First-principles data

Within r2SCAN+rVV10, C2H3CuN4S (P21/c) is found to have a volume of 10.2 Å³/atom. Experimentally, C2H3CuN4S (P21/c) has a volume of 10.87 Å³/atom (293 K, diffraction). Within rVV10, GeH3BrClF (Pnma) is found to have a volume of 18.8 Å³/atom. Within HSE06+D3, BaPo (Fm-3m) is found to have a volume of 43.5 Å³/atom. Pb5Mg2Se2Te5 (R3m) was studied in r²SCAN, where its volume equals 30.8 Å³/atom. Within GGA-PBEsol, KNaMg2Bi2 (P4mm) is found to have a volume of 30.9 Å³/atom. Within DFT-LDA, intermetallic Hf3Rh (Fm-3m) is found to have a volume of 17.9 Å³/atom. Ru3As10P2 (P-1) was studied in SevenNet-l3i5 (machine-learned potential), where its volume equals 18.8 Å³/atom. Within r2SCAN+rVV10, stillwellite-type NdSiBO5 (P31) is found to have a volume of 11.1 Å³/atom. K2NaInBr4 (potassium sodium indium bromide) (P2/m) was studied in SevenNet-l3i5 (machine-learned potential), where its volume equals 35.7 Å³/atom. Within r2SCAN+U, Ni2P5O16 (P2/c) is found to have a volume of 12.8 Å³/atom. intermetallic Sc4Pt2CuAu (R-3m) was studied in r²SCAN, where its volume equals 17.9 Å³/atom. cubic Gd2O3 was studied in LAK, where its volume equals 16.2 Å³/atom. Measurements on it find a volume of 15.80 Å³/atom (293 K, diffraction). BiSc3Te2 (bismuth scandium telluride) (I4/mmm) was studied in r2SCAN+rVV10, where its volume equals 25.7 Å³/atom. Pb3SnS2Se2 (Pmm2) (ε_[100] = +0.5%, uniaxial) was studied in HSE, where its volume equals 27.7 Å³/atom. Within r²SCAN, MgSn2Sb2 (magnesium tin antimonide) (C2) is found to have a volume of 34.9 Å³/atom. Ba3MgTe4 (barium magnesium telluride) (P63/mmc) was studied in r²SCAN, where its volume equals 38.8 Å³/atom. Within r²SCAN, intermetallic RuNiAl2 (P4/mmm) is found to have a volume of 12.6 Å³/atom. BaSrNb4O12 (barium strontium niobium oxide) (P2/m) was studied in PET-OMat-S (machine-learned potential), where its volume equals 14.3 Å³/atom. intermetallic Ta4W (I4/m) was studied in r2SCAN+rVV10, where its volume equals 17.4 Å³/atom. LiAgSn2F10·2H2O (P1) was studied in r²SCAN, where its volume equals 12.1 Å³/atom. Within MACE-MPA-0 (machine-learned potential), InZrN2 (indium zirconium nitride) (R-3m) is found to have a volume of 13.0 Å³/atom. Within r²SCAN, CaMg3H4N4 (P2) is found to have a volume of 10.5 Å³/atom. intermetallic Ni5Sn (R32) (spin-restricted) was studied in HISS, where its volume equals 11.7 Å³/atom. Ti6MnAl3 (P21/m) was studied in r²SCAN, where its volume equals 16.3 Å³/atom. Within HSE06+D3, InNHF (P21) is found to have a volume of 11.8 Å³/atom. Within EAM (force field), L10 CoPd is found to have a volume of 13.2 Å³/atom. Within HSE03, Hf2Nb2CN3 (P-3m1) is found to have a volume of 11.2 Å³/atom. intermetallic CaTb5Al3 (P63/mcm) was studied in r²SCAN, where its volume equals 26.7 Å³/atom. Cs2Rb3NpO6 (cesium rubidium neptunium oxide) (C2/m) was studied in r²SCAN, where its volume equals 22.2 Å³/atom. Within r2SCAN+rVV10, Tl3Sr2US6 (C2/m) is found to have a volume of 27.8 Å³/atom. Within MS-B86bl, MgHg3SeTe3 (R3m) is found to have a volume of 33.6 Å³/atom. Within r²SCAN, Nb6InSi (niobium indium silicide) (F4132) is found to have a volume of 17.8 Å³/atom.